First-principles data

1T-niobium disulfide (NbS2), at p = 1.5 GPa; PBEsol+DMFT; electronic specific-heat coefficient γ: 4.815 mJ/(mol K²) [measured: NbS2 (P63/mmc): Sommerfeld coefficient 18.39 mJ/(mol K²) (below 10 K, from the heat capacity, on a polycrystal)]